DFT results

[r²SCAN with HSE06 band edges] trigonal BaMg5As4 [P-3m1, no. 164], Se substituting for As (SeAs), 2d (1/3, 2/3, z) with z = 0.85, growth limit where the defect's ΔHf is lowest: formation energy with Fermi level in mid gap = -0.14 eV
[DFT-r2SCAN] tetragonal Be2TeSe [I-42d, no. 122]: volume = 19.8 Å³/atom
[DFT-r2SCAN] orthorhombic Sc5Al(010) surface [Cmmm, no. 65], terminated by ScAl over Sc and, on the other side, terminated by Sc over Sc and Sc: mean surface energy = 1.25 J/m², mean tensile surface stress averaged over directions = 0.9 N/m
[r²SCAN+rVV10] Cmcm YSi(001) on Ia-3 Mg3P2(110): shortest distance across = 2.32 Å, interface dipole = -0.267 eV
[DFT-r2SCAN] cubic Sb2O3: volume = 18.0 Å³/atom [experimental value: volume 17.34 Å³/atom (diffraction)]
[r²SCAN+rVV10 shifted to the HSE06 gap] AgBiSnS3 [P21/m]: calculated onset above band gap = 0.12 eV, onset of direct absorption at 10 per μm = 2.15 eV, direct absorption at 589 nm = 9.2 per μm, efficiency of an ideal solar cell 0.5 μm thick by direct absorption = 26.9 %
[DFT-r2SCAN] monoclinic HfAgZn11 [C2/m, no. 12]: unscreened plasma energy of free electrons = 5.24 eV, least unscreened plasma energy over polarisations = 4.44 eV, lowest plasmon = 12.56 eV, sunlight absorbed by an opaque piece = 35 %, daylight through a 10 nm film = 16 %, width of hyperbolic range = 0.00 eV
[DFT-r2SCAN] orthorhombic YAlO3 [Pnma, no. 62]: calculated least direct gap = 6.27 eV